Simulation summary

Formula	Space group	Functional	Result	experiment
orthorhombic RuB2	-	DFT-r2SCAN	superconducting pairing gap 0.074 meV; relative spread of the superconducting gap 150 %; London penetration length 64 nm; coherence length in the superconducting state 1000 nm; γ (with electron-phonon mass enhancement) 1.8 mJ/(K² mol of formula units); total density of states at E_F (spin up + spin down) 0.18 per eV per atom	Sommerfeld coefficient = 1.65 mJ/(mol K²) (from 0.085 to 3 K, from the heat capacity, on a polycrystal)
Bi-IV	-	PBEsol + spin-orbit coupling	superconducting pairing gap 1.6 meV; relative spread of the superconducting gap 11 %; London penetration length 88 nm; coherence length in the superconducting state 23 nm; γ (with electron-phonon mass enhancement) 4.3 mJ/(K² mol of formula units); total density of states at E_F (spin up + spin down) 0.56 per eV per atom	Bi (R-3m): Sommerfeld coefficient = 0.008 mJ/(mol K²)
α-WB	I41/amd	PBEsol + spin-orbit coupling	superconducting pairing gap 0.17 meV; relative spread of the superconducting gap 50 %; London penetration length 43 nm; coherence length in the superconducting state 550 nm; γ (with electron-phonon mass enhancement) 2.0 mJ/(K² mol of formula units); total density of states at E_F (spin up + spin down) 0.30 per eV per atom	Sommerfeld coefficient = 2.12 mJ/(mol K²)
L12 Sn3La	-	DFT-r2SCAN	superconducting pairing gap 1.1 meV; relative spread of the superconducting gap 23 %; London penetration length 40 nm; coherence length in the superconducting state 83 nm; γ (with electron-phonon mass enhancement) 13 mJ/(K² mol of formula units); total density of states at E_F (spin up + spin down) 0.65 per eV per atom	Sommerfeld coefficient = 11.68 mJ/(mol K²)
V2H	#141	DFT-r2SCAN	superconducting pairing gap 0.87 meV; relative spread of the superconducting gap 47 %; London penetration length 49 nm; coherence length in the superconducting state 54 nm; γ (with electron-phonon mass enhancement) 8.3 mJ/(K² mol of formula units); total density of states at E_F (spin up + spin down) 0.70 per eV per atom	VH0.5 (alloy): Sommerfeld coefficient = 4.54 mJ/(mol K²)
Nb2InC MAX phase	P63/mmc	DFT-r2SCAN	superconducting pairing gap 0.050 meV; London penetration length 55 nm; coherence length in the superconducting state 1500 nm; γ (with electron-phonon mass enhancement) 5.7 mJ/(K² mol of formula units); total density of states at E_F (spin up + spin down) 0.43 per eV per atom; free-carrier plasma frequency 4.2 eV	Sommerfeld coefficient = 12.6 mJ/(mol K²) (polycrystal, low-temperature heat capacity)
Pd2CaGe2	#139	DFT-r2SCAN	superconducting pairing gap 0.25 meV; relative spread of the superconducting gap 57 %; London penetration length 45 nm; coherence length in the superconducting state 340 nm; γ (with electron-phonon mass enhancement) 9.3 mJ/(K² mol of formula units); total density of states at E_F (spin up + spin down) 0.50 per eV per atom	Sommerfeld coefficient = 8.8 mJ/(mol K²) (from 0.45 to 4.0 K, from the heat capacity, on a single crystal)
rock-salt ScS	Fm-3m	DFT-r2SCAN	superconducting pairing gap 1.4 meV; relative spread of the superconducting gap 54 %; London penetration length 40 nm; coherence length in the superconducting state 62 nm; γ (with electron-phonon mass enhancement) 4.6 mJ/(K² mol of formula units); total density of states at E_F (spin up + spin down) 0.51 per eV per atom	Sommerfeld coefficient = 5.16 mJ/(mol K²) (below 9 K, from the specific heat, on a polycrystal)
antiperovskite Pt3SrP	-	DFT-r2SCAN	superconducting pairing gap 2.6 meV; relative spread of the superconducting gap 67 %; London penetration length 120 nm; coherence length in the superconducting state 7.4 nm; γ (with electron-phonon mass enhancement) 26 mJ/(K² mol of formula units); total density of states at E_F (spin up + spin down) 0.43 per eV per atom	Sommerfeld coefficient = 12.7 mJ/(mol K²) (polycrystal, specific heat)
YB2C2	P4/mbm	DFT-r2SCAN	superconducting pairing gap 0.41 meV; relative spread of the superconducting gap 31 %; London penetration length 46 nm; coherence length in the superconducting state 260 nm; γ (with electron-phonon mass enhancement) 3.2 mJ/(K² mol of formula units); total density of states at E_F (spin up + spin down) 0.18 per eV per atom	Sommerfeld coefficient = 3.15 mJ/(mol K²) (below 1.6 K, by heat capacity, on a textured polycrystal)
YPtIn	P-62m	PBEsol + spin-orbit coupling	superconducting pairing gap 0.15 meV; relative spread of the superconducting gap 33 %; London penetration length 72 nm; coherence length in the superconducting state 300 nm; γ (with electron-phonon mass enhancement) 8.7 mJ/(K² mol of formula units); total density of states at E_F (spin up + spin down) 0.81 per eV per atom	Sommerfeld coefficient = 6.69 mJ/(mol K²) (roughly, on a single crystal)
Pd2SrAs2	#139	DFT-r2SCAN	superconducting pairing gap 0.23 meV; relative spread of the superconducting gap 79 %; London penetration length 52 nm; coherence length in the superconducting state 400 nm; γ (with electron-phonon mass enhancement) 7.0 mJ/(K² mol of formula units); total density of states at E_F (spin up + spin down) 0.36 per eV per atom	Sommerfeld coefficient = 6.45 mJ/(mol K²) (at low temperatures, from the normal-state heat capacity, on a single crystal)